Calculated properties

According to HSE06, ZnGa2Te4 [I-42m] has a calculated band gap of 1.3 eV. In the lab, ZnGa2Te4 (phase not stated) shows a band gap of 1.35 eV (298 K, defect chalcopyrite structure uncertain). According to HSE06, HfZrP$_2$S$_2$ [Imm2] has a calculated band gap of 0.0 eV. According to r2SCAN, Rb$_2$MgCl$_2$Br$_2$ [I4/mmm] has a calculated band gap of 5.1 eV. According to M06-SX, CsCl-type CdO has a calculated band gap of 0.0 eV. When CdO (Fm-3m) is measured, the optical gap is 2.1 eV (mostly optical gaps, may exceed electronic gap). According to HSE06, BiFeO$_3$ [R3m] has a calculated band gap of 3.6 eV. According to r2SCAN+U+rVV10, LiVI$_4$ [P$\bar{1}$] has a calculated band gap of 0.7 eV. According to HSE06, CsMgAsO$_4$·6H$_2$O [F$\bar{4}$3m] has a calculated band gap of 6.2 eV. According to MN12-SX, 2H-WTe$_2$ has a calculated band gap of 1.3 eV. In experiments on WTe2 (1T' monolayer, Pmn21), the band gap is 0.06 eV (monolayer, film, doped, ARPES). According to HSE06, a (110) slab of Cs$_2$Rh$_2$NiS$_4$ (about 8 Å thick (on the ordered crystal's own axes), with Se for the outermost S) has a calculated band gap of 0.0 eV. At the HSE06 level, Li$_2$BaO$_2$ [P4/mbm] shows a calculated band gap of 3.8 eV. According to GW (G0W0 from r2SCAN), MgHfO$_3$ [R3c] (start: r²SCAN) has a calculated band gap of 7.8 eV. According to DD-r2SCANH, wurtzite ZnSe has a calculated band gap of 2.8 eV. In the lab, it shows a band gap of 2.8 eV (wurtzite). According to HSE06, SrZnGeS4 [I-4] has a calculated band gap of 3.4 eV. Experiment gives SrZnGeS4 (orthorhombic, Fdd2) a band gap of 3.63 eV. At the HSE06 level, Na$_4$Be(NH$_2$)$_6$ [Fdd2] shows a calculated band gap of 3.7 eV. At the HSE06 level, Li$_3$VO$_4$ [C2/m] (on the lattice of Li3TaO4) shows a calculated band gap of 2.8 eV. Measurements on unstrained Li3VO4 (Pmn21) find an optical gap of 3.87 eV (single crystal, UV-visible transmission edge). At the HSE06 level, YHfNi [P4/nmm] shows a calculated band gap of 0.0 eV. According to GW (G0W0 from HSE06), MgAl$_2$TiO$_6$ [R3] (-1.2% uniaxial strain along [0001]) has a calculated band gap of 6.5 eV. According to r2SCAN, cubic perovskite LiTaO$_3$ has a calculated band gap of 2.9 eV. Experiment gives LiTaO3 (R3c) a band gap of 4.53 eV (powder, diffuse reflectance). At the PBEsol level, KBrCl$_2$ [P6$_3$/mmc] (on the lattice of RbBrCl2) shows a calculated band gap of 2.5 eV. At the DD-r2SCANH with spin-orbit coupling level, LiInS2 [Pna21] (on the r2SCAN structure) shows a calculated band gap of 4.0 eV. Experimentally, it has a band gap of 3.56 eV (295 K, optical transmittance). According to HSE06, Rb$_2$In$_4$O$_7$ [P$\bar{3}$1m] has a calculated band gap of 3.0 eV. At the HSE06 level, Rb2CrVS4 [C2/c] shows a calculated band gap of 1.7 eV. According to HSE06, C$_{13}$H$_8$CuF$_3$N$_2$Se [C2/m] has a calculated band gap of 1.8 eV. At the HSE06 level, Sr(OH)I [C2/m] shows a calculated band gap of 4.9 eV.